We ran DFT-r2SCAN on Zr<sub>5</sub>Hf (P-62m) and found that its mean Bader charge on hafnium atoms is -0.72 e and its mean Bader charge on zirconium atoms is 0.16 e.
When Nb3VCN2 (Immm) is calculated with DFT-PBEsol, the lowest zone-centre optic mode frequency (negative when imaginary) is 164.1 cm^-1, the electron-phonon interaction constant lambda is 0.714 and the electron mean free path (EMFP) at 300 K is 3.058 nm.
When Ir<sub>2</sub>Nb (I4/mmm) is calculated with vdW-DF, the lowest zone-centre optic mode frequency (negative when imaginary) is 59.45 cm^-1.
When CuCrS<sub>2</sub> (copper chromium disulfide) (R3m) is calculated with r2SCAN shifted to the HSE06 gap, the computed onset energy in excess of the band gap E<sub>g</sub> is 0.67 eV, the energy at which direct absorption first reaches 10 per micrometre is 2.38 eV, the coefficient of direct absorption for 589 nm light is 0.00 per μm and the theoretical maximum power conversion efficiency of a 0.5 μm thick solar cell from direct absorption is 11.6 %.
We ran r2SCAN+rVV10 on ordered W<sub>0.25</sub>Mo<sub>0.75</sub>Te<sub>0.5</sub>Se<sub>0.5</sub>S (P3m1) (at a temperature of 300 K) and found that its median group speed of heat-carrying modes in the direction of best heat conduction is 2.4 km s⁻¹ and its median heat-carrier lifetime in the most thermally conductive direction is 39 ps.
We ran DFT-r2SCAN on ordered LiTa<sub>0.75</sub>Nb<sub>0.25</sub>O<sub>3</sub> (R3) and found that its energy above the ground-state hull is 1 meV/atom, its cohesive energy (E<sub>coh</sub>) is 6.44 eV atom⁻¹, its ρ<sub>calc</sub> is 6.75 g/cm³, its formation energy with SOC is -2.905 eV atom⁻¹ and its E<sub>coh</sub> (SOC) is 6.37 eV atom⁻¹.
We ran DFT-r2SCAN on ferroelectric potassium dihydrogen phosphate and found that its bulk modulus K is 29 GPa. When KH2PO4 (tetragonal, I-42d) is measured, the bulk modulus is 26.7 GPa (single crystal, 293 K, Reuss value from single-crystal elastic constants).
When C<sub>13</sub>H<sub>13</sub>FN<sub>2</sub>OS (P-1) is calculated with DFT-HSE06, the computed energy gap is 3.5 eV.
When amorphous Ta<sub>2</sub>O<sub>5</sub>-Y<sub>2</sub>O<sub>3</sub> (molar ratio 78:22) is calculated with r2SCAN+rVV10 (remark: a learned potential made the glass), the harmonic specific heat at 500 K is 0.367 kJ/(kg K) and the harmonic specific heat at 600 K is 0.380 kJ/(kg K).
We ran DFT-r2SCAN on AlRu<sub>4</sub>Nb<sub>3</sub> (P4/mmm) and found that its DOS at E<sub>F</sub> is 0.51 per eV per atom.
We ran mBEEF on AuRbSeSO<sub>8</sub> (P1) (remark: doubtful) and found that its effective mass of electrons is 4.25 m_0.
We ran DFT-r2SCAN on Pt<sub>7</sub>Ni<sub>5</sub> (Cmmm) and found that its cell volume per atom is 14 Å^3/atom.
When NpNa<sub>2</sub>KO<sub>5</sub> (Immm) is calculated with DFT-r2SCAN, the cell volume per atom is 16 Å^3/atom.
We ran DFT-HSE06 on Cd(H<sub>2</sub>PO<sub>3</sub>)<sub>2</sub>·H<sub>2</sub>O (P-1) and found that its computed minimum direct band gap is 7.02 eV and its computed band gap with SOC is 6.98 eV.
We ran DFT-r2SCAN on CrZr2S4 (C2/m) and found that its first-neighbor distance r(Cr–S) is 2.46 Å and its first-neighbor distance r(Zr–S) is 2.56 Å.
When SnLa<sub>8</sub>As<sub>5</sub> (I-4) is calculated with r2SCAN+rVV10, the band center ε_5p − E<sub>F</sub> of occupied Sn states is -1.58 eV, the As 4s orbital occupancy per atom is 1.5, the band center ε_4s − E<sub>F</sub> of occupied As states is -10.60 eV, the As 4p orbital occupancy per atom is 3.7 and the band center ε_4p − E<sub>F</sub> of occupied As states is -2.74 eV.
We ran DFT-r2SCAN on Sr<sub>6</sub>Te<sub>4</sub>O<sub>12</sub>Br<sub>4</sub> (C2/m) and found that its cell volume per atom is 20 Å^3/atom.
We ran r2SCAN+rVV10 on Bi<sub>4</sub>InBa<sub>2</sub> (I4/mmm) and found that its L* (CIELAB colour) is 85, its a* (CIELAB colour) is 3, its yellowness (b*) is 4 and its CIELAB chroma is 5.
We ran DFT-PBEsol on tetragonal calcium titanate and found that its computed energy gap is 2.4 eV. Experiment gives CaTiO3 (Pnma) a band gap of 3.5 eV (powder).
We ran DFT-r2SCAN on SrPdIn2Sn (I4mm) and found that its V<sub>zz</sub>(Sn) is -3.48 ×10²¹ V/m² and its (V<sub>xx</sub> − V<sub>yy</sub>)/V<sub>zz</sub> at the Sn site is 0.00.
We ran DFT-r2SCAN on Mg<sub>2</sub>OS (Pmmn) and found that its m<sub>h</sub>* (∥ a) is 0.28 m_0 and its effective hole mass parallel to b is 6.0 m_0.
We ran r2SCAN+rVV10 on AuCuCs<sub>4</sub>As<sub>2</sub> (C2/m) and found that its effective hole mass parallel to b is 0.88 m_0, its effective mass of holes at 4° to the c-axis is 1.4 m_0 and its hole mass 4° off the bc-plane normal is 4.1 m_0.
When SrZnGa3 (I-4m2) is calculated with DFT-r2SCAN, the Zn 3d orbital occupancy per atom is 10, the band center ε_3d − E<sub>F</sub> of occupied Zn states is -7.55 eV, the Ga 4s orbital occupancy per atom is 1.2, the band center ε_4s − E<sub>F</sub> of occupied Ga states is -6.70 eV, the Ga 4p orbital occupancy per atom is 2.6 and the band center ε_4p − E<sub>F</sub> of occupied Ga states is -3.02 eV.
We ran r2SCAN with spin–orbit coupling on n-type carriers in MgAs<sub>2</sub> (I4<sub>1</sub>22) and found that its maximum PF/τ at 300 K is 9.7 ×10¹⁰ W/(m K² s), its maximum PF/τ at 600 K is 26 ×10¹⁰ W/(m K² s) and its maximum PF/τ at 900 K is 46 ×10¹⁰ W/(m K² s).
When MnAgNaBr<sub>4</sub> (Imma) is calculated with r2SCAN+U+rVV10 shifted to the HSE06 gap, the energy at which direct absorption first reaches 1 per micrometre is 4.23 eV, the computed onset energy in excess of the band gap E<sub>g</sub> is 0.67 eV, the energy at which direct absorption first reaches 10 per micrometre is 4.76 eV, the coefficient of direct absorption for 589 nm light is 0.00 per μm and the theoretical maximum power conversion efficiency of a 0.5 μm thick solar cell from direct absorption is 0.1 %.
We ran DFT-HSE06 on Ga<sub>3</sub>Sc<sub>5</sub> (P6<sub>3</sub>/mcm) and found that its E<sub>f</sub> is -0.6 eV atom⁻¹. In the lab, Ga3Sc5 (P63/mcm) shows a formation enthalpy of -0.616 eV per atom (by high-temperature direct synthesis calorimetry).
When Pu<sub>2</sub>K<sub>3</sub>O<sub>5</sub>F<sub>2</sub> (I4/mmm) is calculated with DFT-HSE06, the computed energy gap is 2.0 eV.
When LaMg2Cu2 (C2/m) is calculated with DFT-r2SCAN, the V<sub>zz</sub>(La) is 6.97 ×10²¹ V/m², the (V<sub>xx</sub> − V<sub>yy</sub>)/V<sub>zz</sub> at the La site is 0.03, the La quadrupolar coupling constant C<sub>Q</sub> (absolute value) is 34.7 MHz, the maximum lanthanum nuclear quadrupole resonance (NQR) frequency is 7.44 MHz, the V<sub>zz</sub>(Mg) is -1.42 ×10²¹ V/m² and the (V<sub>xx</sub> − V<sub>yy</sub>)/V<sub>zz</sub> at the Mg site is 0.07.
When Rh<sub>4</sub>Nd<sub>4</sub>Ge<sub>3</sub> (C2/c) is calculated with DFT-r2SCAN, the 5d-projected local density of states at the Fermi level per eV per neodymium atom is 0.45, the 4d-projected local density of states at the Fermi level per eV per rhodium atom is 0.35, the 4s-projected local density of states at the Fermi level per eV per germanium atom is 0.017 and the 4p-projected local density of states at the Fermi level per eV per germanium atom is 0.33.
We ran DFT-r2SCAN on Cu<sub>5</sub>Y<sub>3</sub>(041) surface (Cmcm) and found that its surface energy per unit area is 1.2 J m-2.
When 151Eu Mössbauer spectroscopy of EuYAl<sub>6</sub>B<sub>8</sub>O<sub>24</sub> (C2) is calculated with DFT-r2SCAN, the chemical isomer shift of europium with respect to EuF<sub>3</sub> is 1.2 mm/s.
When Ho (holmium) (Fm-3m) is calculated with DFT-r2SCAN, the unscreened plasma energy of the conduction electrons is 4.50 eV, the lowest bulk plasmon energy is 6.72 eV, the plasmonic figure of merit −ε′/ε″ at 633 nm is 0.20, the solar energy absorption of an opaque layer is 41 %, the visible light transmittance of a 10 nm film is 28 % and the avg. Im ε<sub>inter</sub> for λ from 800 to 2500 nm is 27.